Calculated properties

Measurements on Re (hcp, P63/mmc) at ambient pressure find a = 2.761, c = 4.458 Å (X-ray diffraction) and a density of 21 g/cm³ (293 K). PBEsol predicts that hcp Re (P = 7.5 GPa) has an a-axis length of 2.734 Å, a length of lattice vector c of 4.415 Å, a D$_{calc}$ of 21.64 g/cc, an average nearest-neighbor distance ⟨d$_{NN}$⟩ of 2.714 Å, a shortest Re–X distance (X in the first shell) of 2.714 Å and a longest Re bond length in the first coordination shell of 2.734 Å.
HSE06, on the structure from r2SCAN+rVV10, of the electrons alone, at long wavelengths predicts that monoclinic Ba$_2$I$_2$O$_2$Zn in C2/m, no. 12 has a birefringence at the HSE06 level of 0.078 and a HSE06 refractive index of 1.977.
As measured, Sc (P63/mmc) has a volume of 24.97 Å³/atom (diffraction). PBEsol predicts that hcp Sc has a volume per atom of 23.6 Å3/atom.
r2SCAN+U predicts that monoclinic Ac$_2$CoFeO$_6$ in C2/m, no. 12 has a D$_{calc}$ of 9.13 g/cc and an energy above the convex hull of competing phases of -6 meV per atom.
r2SCAN predicts that tetragonal BaBiFMn in P4/nmm, no. 129 has a D$_{calc}$ of 6.81 g/cc, an energy above the convex hull of competing phases of -49 meV per atom and an energy of cohesion of 4.07 eV atom⁻¹.
r2SCAN+rVV10 predicts that tetragonal La$_2$MnO$_4$ in I4/mmm, no. 139 has a D$_{calc}$ of 6.79 g/cc, an energy above the convex hull of competing phases of 94 meV per atom, an energy of cohesion of 6.48 eV atom⁻¹ and an electronic density of states at the Fermi level N(E$_F$) of 0.12 per eV per atom.
HSE06 predicts that rhombohedral F$_2$LiNZr in R3m, no. 160 has a calculated E$_g$^dir of 5.31 eV.
r2SCAN linear response gives tetragonal Ca$_2$F$_2$MnSb$_2$Zn in P$\bar{4}$m2, no. 115 (transition: Néel) a Curie-Weiss temperature from linear response of -489 K, a magnon bandwidth from linear-response theory of 72 meV and a magnon velocity from linear response of 32.3 km s⁻¹.